Calculated properties

[r2SCAN+rVV10] dimolybdenum nitride (101) [I4₁/amd]/calcium fluoride (111) [Fm3̄m] junction: shortest distance across = 2.17 Å, interface dipole = 1.31 eV
[r2SCAN+rVV10] ordered In₀.₇₅Al₀.₂₅P in I4̄2m, no. 121: calculated band gap = 1.69 eV; vs expt.: In0.75Al0.25P (alloy, P63mc): band gap 2.05 eV (nanostructure, 300 K, cathodoluminescence)
[HSE06] NaHCl₂ in Pnnm, no. 58, uniaxially strained by +1.5% along [010] (remark: doubtful: two programs disagree under PBEsol): lattice constant c = 4.191 Å
[Boltzmann equation in r2SCAN+rVV10] Sn₂P₂Se₆ in P2₁/c, no. 14: share of the lattice thermal conductivity that is tunnelling between modes at 300 K by the Boltzmann equation in r2SCAN = 33.43 %, ratio of the best direction's lattice thermal conductivity to the worst's at 300 K by the Boltzmann equation in r2SCAN = 1.46, lattice thermal conductivity in its worst direction at 300 K by the Boltzmann equation in r2SCAN = 0.40 W/(m K), mean width of the phonons, as a share of their frequency, at 300 K by the Boltzmann equation in r2SCAN = 6.23 %, mean lattice thermal conductivity at 300 K by the Boltzmann equation in r2SCAN = 0.48 W/(m K)
[r2SCAN and PBEsol+U] BiMnS₂Cl in Pnma, no. 62: strongest infrared line = 125 cm-1, strongest infrared line's intensity = 795 km/mol, total infrared intensity = 2265 km/mol, highest polar longitudinal frequency = 319 cm-1
[r2SCAN] BaAg₂O₂ in I4₁/amd, no. 141: electron Frohlich coupling = 3.32, electron polaron binding = 93 meV, hole Frohlich coupling = 3.02, hole polaron binding = 88 meV, hole polaron mass = 2.6 m_e, mean longitudinal polar phonon = 27 meV
[r2SCAN] Ta6MnGa2 in P-62m: plasma frequency = 3.86 eV, rms Fermi velocity = 4.33 ×10⁵ m/s, resistivity times mean free path = 14.7 ×10⁻¹⁶ Ω m², lowest plasma frequency = 2.21 eV, highest plasma frequency = 5.91 eV, resistivity times mean free path along best axis = 6.27 ×10⁻¹⁶ Ω m²
[PBEsol] Pd8CuAg in P4/m: density of states within about 0.2 eV of the Fermi level = 1.657 states/eV per atom